Simulation summary

## MoSe4W in Pmmn, no. 59, two-dimensional crystal, 5 ML
PBE+D3(BJ) results
cleaving energy: 0.60 J/m²

## monoclinic O6Sr2WZn
r2SCANh results
calculated minimum direct band gap: 4.54 eV
calculated band-gap energy (incl. SOC): 4.23 eV
D_calc: 6.96 g cm⁻³
formation energy ΔEcp relative to the most competing phases: -14 meV atom⁻¹

## In2MgTe in P4/mmm, no. 123
r2SCAN+rVV10 results
formation enthalpy: -0.41 eV atom⁻¹

## AgPdCrF6 in P2/m
r2SCAN+U results
calculated VBM–CBM gap: 1.20 eV

## O5RbV2 in Cc, no. 9
r2SCAN meta-GGA results
D_calc: 3.34 g cm⁻³
formation energy ΔEcp relative to the most competing phases: 39 meV atom⁻¹
cohesive energy Ec: 5.59 eV atom⁻¹

## AgAl2CuO4 in P-6m2, no. 187, H_O (next to 3 Al and 1 Cu), 1 out of 16
DFT (PBE) results
cell length a: 2.901 Å
lattice parameter c: 12.10 Å
doped-site bond distance d_avg, averaged over the 4 nearest neighbours: 2.017 Å
relative change in volume per atom: 1.838 %

## Ba3S3ScTe2 in P63/mcm, no. 193, (21-30) surface plane
r2SCAN+rVV10 results
workfunction: 2.23 eV

## CoO3V in P-1, no. 2
r2SCAN meta-GGA results
D_calc: 5.31 g cm⁻³

## ErPdSn2 in Cmcm
DFT (PBE) results
D_calc: 9.29 g cm⁻³
formation energy ΔEcp relative to the most competing phases: 43 meV atom⁻¹
total DOS at the Fermi energy: 0.34 per eV per atom

## RhO(OH) in P21/c
r2SCAN meta-GGA results
formation enthalpy: -1.02 eV atom⁻¹

## AuCs2F6K in P4/m, no. 83
r2SCAN meta-GGA results
formation enthalpy: -2.33 eV atom⁻¹

## AuAg2In in P-3m1
r2SCAN meta-GGA results
frequency of the lowest Γ-point optical mode (negative values denote imaginary frequencies): 46.66 cm^-1
phonon resistivity ρph perpendicular to c at T = 300 K: 7.005 uOhm cm
c-axis resistivity due to electron-phonon scattering at 300 K: 8.859 uOhm cm
electron-phonon mass enhancement parameter λ: 0.421
electron mean free path λ (300 K): 13.31 nm

## BrNZn2 in Pna21, no. 33
r2SCAN+rVV10 results
total magnetic moment per atom: 0.00 μB/atom

## HfPtSi in Pnma, no. 62, (001) surface plane, 18.7 Å thick
r2SCAN+D3(BJ)-ATM results
workfunction: 4.21 eV

## Be2PoTe in P3m1
HSE06 hybrid DFT results
calculated minimum direct band gap: 2.77 eV

## ClIPt in Pc, no. 7
r2SCAN+rVV10 results
D_calc: 7.35 g cm⁻³
cohesive energy Ec: 3.30 eV atom⁻¹

## TiAgCuAl in P4mm
EAM (force field) results
c44: 47.84 GPa
Poisson's ratio (Voigt–Reuss–Hill average): 0.359
longitudinal sound speed in the polycrystalline material: 4.765 km/s
polycrystalline transverse sound velocity: 2.234 km/s
elastic Debye temperature θD: 296.3 K

## As3Ga2RbZn in Immm, no. 71
r2SCAN+rVV10 results
D_calc: 4.67 g cm⁻³
cohesive energy Ec: 2.91 eV atom⁻¹
total DOS at the Fermi energy: 0.123 per eV per atom

## As7Ga8P in Cm, no. 8, [001], [010] shear strain component = +5.4%
MACE-MPA-0 (machine-learned potential) results
elastic strain energy: 8.290 meV atom⁻¹
shear stress τ: 2.097 GPa

## H2MgSc2 in I4/mmm, no. 139
r2SCAN meta-GGA results
total magnetic moment per atom: 0.00 μB/atom

## As2NaRu2 in I4/mmm, no. 139
r2SCAN+rVV10 results
B0: 91 GPa

## MoTe2, sheet, two layers, turned 180°, Te over Mo
rev-vdW-DF2 results
interlayer binding energy of the bilayer: 0.359 J/m²

## BaS3 in P-421m, no. 113
PET-OMAD-S (machine-learned potential) results
c44: 26.42 GPa
Poisson's ratio (Voigt–Reuss–Hill average): 0.253
longitudinal sound speed in the polycrystalline material: 4.201 km/s
polycrystalline transverse sound velocity: 2.417 km/s
elastic Debye temperature θD: 277.7 K

## AcBiO6Ra2 in Fm-3m, no. 225
HSE06 hybrid DFT results
calculated VBM–CBM gap: 3.49 eV

## sulvanite-type Cu3TaS4 in P-43m
r2SCAN+rVV10 results
formation enthalpy: -0.69 eV atom⁻¹

## Al3Pt2 in P-3m1, no. 164
r2SCAN meta-GGA results
electronic density of states near the Fermi level (within about 0.2 eV): 0.164 states/eV per atom
Drude plasma energy ħω_p averaged over directions: 5.537 eV
basal-plane Drude plasma energy ħω_p: 6.065 eV
c-axis Drude plasma frequency: 4.291 eV
direction-averaged ρλ: 17.30 10⁻¹⁶ Ω m²
ab-plane ρ × λ: 14.41 10⁻¹⁶ Ω m²

## AsCsSb4V3 in P6/mmm, no. 191
r2SCAN meta-GGA results
D_calc: 5.78 g cm⁻³
cohesive energy Ec: 3.44 eV atom⁻¹
total DOS at the Fermi energy: 0.567 per eV per atom

## KNaNi2F6 in Pmc21
r2SCAN meta-GGA results
largest local moment: 1.68 Bohr magnetons
μ0M: 0.00 T
energy gain of the FM state over the most stable alternative spin configuration: -90 meV per magnetic atom

## rock-salt SrTe in Fm-3m, no. 225
GLLB-SC results
harmonic mean of the directional hole effective masses: 0.414 m₀

## CaSe in P63/mmc, no. 194
DFT (PBEsol) results
remark: without LO-TO splitting
highest phonon wavenumber at q = 0 (without LO–TO splitting): 207 cm^-1
measured: CaSe (Fm-3m): highest zone-centre phonon = 168 cm⁻¹ (single crystal, infrared reflection)

## Tl2Hg3S4 in C2/c
HSE06+D3 results
volume: 24.6 Å3/atom
measured: volume = 25.07 Å³/atom (293 K, diffraction)

## rock-salt FNa, -3% [110] uniaxial strain
PBE0@PBE results
calculated VBM–CBM gap: 9.30 eV
measured: unstrained FNa (Fm-3m): band gap = 11.5 eV (approximate value)